Computed values

When Ru₃CuZn₄ intermetallic in No. 63 is calculated with PBEsol+DMFT, the Sommerfeld coefficient γ is 30.776 mJ/(mol K²).
When CrCo₂Zn intermetallic in No. 123 is calculated with DFT (r2SCAN), the distance to the convex hull is 163 meV/atom, the cohesive energy per atom is 3.48 eV per atom, the density of states at the Fermi level is 0.55 per eV per atom, the band-structure Sommerfeld coefficient γ_band is 5.16 mJ/(mol K²) and the density is 8.32 g/cm³.
When Sr2CdO3 in P-3m1 is calculated with DFT (r2SCAN), the lowest ω_opt(Γ) (< 0 if imaginary) is 85.88 cm-1, the α_V/3 (300 K) is 12.76 ppm/K, the linear thermal expansivity normal to the c-axis at 300 K is 12.13 ppm/K, the CTE ∥ c at 300 K is 14.01 ppm/K, the Grüneisen parameter at 300 K is 1.752 and the C_p at 300 K is 135.84 J/(mol K).
When 2H-molybdenum diselenide (MoSe2) is calculated with r²SCAN+rVV10, the volume V at T = 300 K is 21.06 Å^3/atom, the density ρ at T = 300 K is 6.67 g/cm³, the bulk modulus K_0 in the static approximation is 33 GPa, the bulk modulus at 0 K is 33 GPa, the bulk modulus at 300 K is 31 GPa and the isobaric heat capacity at 300 K is 68.7 J/(mol K). In experiments on MoSe2 (P63/mmc), the density is 6.9806 g/cm³ (hexagonal, single crystal), the bulk modulus is 45.7 GPa (2H, high-pressure X-ray diffraction) and the heat capacity is 68.61 J/(mol K) (298.15 K, adiabatic calorimetry).
When Zr4MnPd in P4/mcc is calculated with DFT (r2SCAN), the distance to the convex hull is 54 meV/atom, the cohesive energy per atom is 5.25 eV per atom, the density of states at the Fermi level is 0.91 per eV per atom, the band-structure Sommerfeld coefficient γ_band is 12.90 mJ/(mol K²) and the density is 7.25 g/cm³.
When ordered Sr₁.₅Ca₀.₅Pd in No. 12 is calculated with r²SCAN+rVV10, the distance to the convex hull is 27 meV/atom, the cohesive energy per atom is 3.26 eV per atom, the density of states at the Fermi level is 0.43 per eV per atom, the band-structure Sommerfeld coefficient γ_band is 3.03 mJ/(mol K²) and the density is 4.09 g/cm³.
We ran DFT (r2SCAN) on Ru2CuAl3 in Cmmm and found that its distance to the convex hull is 0.0 meV/atom, its cohesive energy per atom is 5.21 eV per atom, its density of states at the Fermi level is 0.32 per eV per atom, its band-structure Sommerfeld coefficient γ_band is 4.56 mJ/(mol K²) and its density is 7.32 g/cm³.
We ran DFT (r2SCAN) on erbium iron germanide (Er₃Fe₂Ge₃) in No. 63 and found that its distance to the convex hull is 59 meV/atom, its density of states at the Fermi level is 0.51 per eV per atom, its band-structure Sommerfeld coefficient γ_band is 9.60 mJ/(mol K²), its density is 9.04 g/cm³ and its total magnetization excluding 4f moments is 0.00 μB per formula unit.
When barium magnesium gallium silicide (BaMg₂GaSi) in No. 107 is calculated with DFT (r2SCAN), the distance to the convex hull is 0.0 meV/atom, the cohesive energy per atom is 3.00 eV per atom, the density of states at the Fermi level is 0.30 per eV per atom, the band-structure Sommerfeld coefficient γ_band is 3.60 mJ/(mol K²) and the density is 3.80 g/cm³.
When HfGe in Fm-3m is calculated with DFT (PBEsol), the α_V/3 (300 K) is 7.869 ppm/K, the Grüneisen parameter at 300 K is 1.462, the C_p at 300 K is 48.06 J/(mol K) and the entropy (298.15 K) is 69.76 J/(mol K).
When dysprosium cadmium germanide (Dy₂CdGe₂) in No. 127 is calculated with DFT (r2SCAN), the distance to the convex hull is 0.0 meV/atom, the density of states at the Fermi level is 0.28 per eV per atom, the band-structure Sommerfeld coefficient γ_band is 3.30 mJ/(mol K²) and the density is 8.75 g/cm³.
When V₆Mn₂Al intermetallic in No. 12 is calculated with DFT (r2SCAN), the distance to the convex hull is 77 meV/atom, the cohesive energy per atom is 4.38 eV per atom, the density of states at the Fermi level is 0.90 per eV per atom, the band-structure Sommerfeld coefficient γ_band is 19.17 mJ/(mol K²) and the density is 6.15 g/cm³.
We ran DFT (r2SCAN) on CrFePt₂ intermetallic in No. 119 and found that its distance to the convex hull is 82 meV/atom, its cohesive energy per atom is 5.21 eV per atom, its density of states at the Fermi level is 0.66 per eV per atom, its band-structure Sommerfeld coefficient γ_band is 6.20 mJ/(mol K²), its density is 14.51 g/cm³ and its energy of formation including the spin-orbit interaction is -0.315 eV per atom.
We ran first-order quasi-harmonic phonons in HSE06 (with r²SCAN's k-mesh correction) on K₃Na₂AlGe₂S₈ in No. 1 and found that its average linear thermal expansion coefficient at 300 K (HSE06) is 35.5 ppm/K, its HSE06-calculated mean Grüneisen constant at 300 K is 1.03, its (∂P/∂T)_V at 300 K (HSE06) is 1.43 MPa/K, its HSE06-calculated bulk modulus in the Reuss approximation at T = 300 K is 12.3 GPa, its isobaric molar heat capacity at 300 K using the HSE06 hybrid functional is 376 J/(mol K) and its quasi-harmonic atomic volume at 300 K (HSE06) is 27.90 Å^3/atom.
When Cu₄AgZn₈ intermetallic in No. 139 is calculated with DFT (r2SCAN), the distance to the convex hull is 38 meV/atom, the cohesive energy per atom is 2.40 eV per atom, the density of states at the Fermi level is 0.19 per eV per atom, the band-structure Sommerfeld coefficient γ_band is 5.9 mJ/(mol K²) and the density is 8.25 g/cm³.
When Co3Al2Si in P4/mmm is calculated with PBEsol+DMFT, the Sommerfeld coefficient γ is 21.870 mJ/(mol K²).
We ran DFT (r2SCAN) on Sr₄AlSn₈ intermetallic in No. 25 and found that its distance to the convex hull is 123 meV/atom, its cohesive energy per atom is 3.27 eV per atom, its density of states at the Fermi level is 0.47 per eV per atom, its band-structure Sommerfeld coefficient γ_band is 14.6 mJ/(mol K²), its density is 5.37 g/cm³ and its energy of formation including the spin-orbit interaction is -0.437 eV per atom.
When a-Si-Al-Sr-Zr-O-N (cation ratio Si:Al:Sr:Zr = 31:23:23:23, N/(N+O) = 0.44) is calculated with r²SCAN+rVV10 (remark: a learned potential made the glass), the S_vib(300 K) is 2.06 k_B per atom and the energy of zero-point motion is 83.0 meV/atom.
We ran PBEsol+DMFT on the (10-11) surface of RhPt intermetallic in No. 166 (4.7 Å thick film) and found that its Sommerfeld coefficient γ is 10.212 mJ/(mol K²).
We ran r²SCAN+rVV10 on TiSbS₃ in No. 62 and found that its distance to the convex hull is 33 meV/atom, its cohesive energy per atom is 4.37 eV per atom, its density of states at the Fermi level is 0.19 per eV per atom, its band-structure Sommerfeld coefficient γ_band is 2.30 mJ/(mol K²), its density is 4.16 g/cm³ and its energy of formation including the spin-orbit interaction is -0.978 eV per atom.
When niobium aluminum carbide (Nb₄AlC₂) in No. 194 is calculated with r²SCAN, harmonic, the ω_upper/ω_lower of the lowest phonon gap (r2SCAN, 1 if none) is 1.16, the zero-point vibrational energy (ZPVE) from the r2SCAN meta-GGA is 61.1 meV/atom and the vibrational contribution to the entropy at 298 K using the r²SCAN functional is 142.8 J/(mol K).
We ran PBEsol+DMFT on a slab model of the (010) surface of Pt₅Ni intermetallic (t ≈ 12 Å, outermost Pt atoms replaced with Cu) and found that its Sommerfeld coefficient γ is 27.972 mJ/(mol K²).
We ran r²SCAN+rVV10 on 2H-molybdenum disulphide (MoS2) in No. 194 and found that its vibrational entropy S_vib at T = 50 K is 3.3 J/(mol K), its vibrational entropy S_vib at T = 100 K is 13.2 J/(mol K), its vibrational entropy S_vib at T = 200 K is 39.3 J/(mol K), its vibrational entropy S_vib at T = 298 K is 62.1 J/(mol K), its vibrational entropy S_vib at T = 600 K is 109.5 J/(mol K) and its vibrational entropy S_vib at T = 1000 K is 146.7 J/(mol K). In experiments on it, the standard entropy is 15.1 cal/(mol K) (298 K).
When hafnium aluminum nitride (Hf₃AlN) in No. 63 is calculated with DFT (r2SCAN), the specific heat (300 K) is 0.194 J g⁻¹ K⁻¹ and the electronic heat capacity is 1.5 J/(mol K).